Calculated properties

When BaGeSe2 [Pmc21] is calculated with DFT-HSE06, the calculated least direct gap is 1.37 eV and the calculated band gap with spin-orbit coupling is 1.25 eV. When monoclinic Cs₃Ce₂ZrS₆ [C2/m, no. 12] is calculated with DFT-HSE06, the calculated least direct gap is 0.48 eV. We ran r²SCANh on monoclinic HgZn₇Ta₈O₂₈ [C2, no. 5] and found that its calculated least direct gap is 4.32 eV, its calculated band gap with spin-orbit coupling is 4.30 eV, its density is 7.10 g/cm³ and its energy above competing phases is 102 meV/atom. When orthorhombic Ga₂GeO₅ [Pnnm, no. 58] is calculated with DFT-HSE06, the calculated least direct gap is 4.48 eV. When K7(O2)6Cl [R-3] is calculated with DFT-r2SCAN, the calculated least direct gap is 0.60 eV. When rhombohedral SrCdSeS [R3m, no. 160] is calculated with HSE06+D3, the calculated least direct gap is 3.01 eV, the density is 5.41 g/cm³ and the energy above competing phases is 74 meV/atom. Measurements on BaZr0.5Sn0.5O3 (alloy, Pm-3m) find a band gap of 4.2 eV (UV-vis diffuse reflectance at room temperature). When tetragonal Ba₂ZrSnO₆ [P4/mmm, no. 123] is calculated with DFT-HSE06, the calculated least direct gap is 3.71 eV, the calculated band gap with spin-orbit coupling is 3.38 eV, the density is 6.71 g/cm³ and the energy above competing phases is 20 meV/atom. When tetragonal La₁₀OSe₁₄ [I4₁/acd, no. 142] is calculated with DFT-PBEsol, the calculated least direct gap is 1.47 eV. We ran DFT-r2SCAN on gruzdevite (Cu₆Hg₃Sb₄S₁₂) and found that its calculated least direct gap is 0.43 eV and its calculated band gap with spin-orbit coupling is 0.40 eV. When triclinic C₁₂H₁₃O₉Rb [P1̄, no. 2] is calculated with DFT-HSE06, the calculated least direct gap is 5.55 eV and the calculated band gap with spin-orbit coupling is 5.52 eV. We ran DFT-HSE06 on CrThS3 [Pnma] and found that its calculated least direct gap is 2.17 eV and its calculated band gap with spin-orbit coupling is 2.00 eV. When monoclinic NaFe₅O₈ [Cm, no. 8] is calculated with r²SCAN+U, the calculated least direct gap is 2.18 eV. We ran DFT-HSE06 on triclinic Ag₂AsHSe₄ [P1, no. 1] and found that its calculated least direct gap is 1.49 eV and its calculated band gap with spin-orbit coupling is 1.37 eV. When RbPbLaCl6 [P-31c] is calculated with DFT-HSE06, the calculated least direct gap is 5.79 eV, the calculated band gap with spin-orbit coupling is 4.82 eV and the calculated least direct gap with spin-orbit coupling is 4.86 eV. We ran DFT-HSE06 on orthorhombic Ba₂Fe₂O₅ [Imma, no. 74] and found that its calculated least direct gap is 3.17 eV. When Fr3VCl6·4H2O [Immm] is calculated with DFT-HSE06, the calculated least direct gap is 3.51 eV and the calculated band gap with spin-orbit coupling is 3.49 eV. We ran DFT-HSE06 on rhombohedral CdAlSbS [R3m, no. 160] and found that its calculated least direct gap is 1.05 eV, its calculated band gap with spin-orbit coupling is 0.84 eV and its calculated least direct gap with spin-orbit coupling is 0.84 eV. When hexagonal MgBe₃Te₄ [P6₃mc, no. 186] is calculated with DFT-HSE06, the calculated least direct gap is 3.00 eV. Measurements on BaGa4Se7 (Pc) find a band gap of 2.73 eV. We ran r²SCAN0 on monoclinic BaGa₄Se₇ [Pc, no. 7] and found that its calculated least direct gap is 3.57 eV. We ran GW (G0W0 from r²SCAN) on orthorhombic Mg₂CdSeS₂ [Cmc2₁, no. 36] and found that its calculated least direct gap is 4.13 eV, its quasiparticle weight at valence top is 0.78, its quasiparticle weight at conduction bottom is 0.82, its calculated band gap with spin-orbit coupling is 4.07 eV and its calculated least direct gap with spin-orbit coupling is 4.07 eV. We ran DFT-HSE06 on CrUSe4 [P2/m] and found that its calculated least direct gap is 1.47 eV. We ran r²SCAN+rVV10 on monoclinic As₂Se₂S [C2/m, no. 12] and found that its calculated least direct gap is 0.94 eV. We ran r²SCAN+U on monoclinic FePO₄ and found that its calculated least direct gap is 3.04 eV. We ran r²SCAN+rVV10 on tetragonal CsEuBi [P4/nmm, no. 129] and found that its calculated least direct gap is 0.45 eV and its calculated band gap with spin-orbit coupling is 0.17 eV.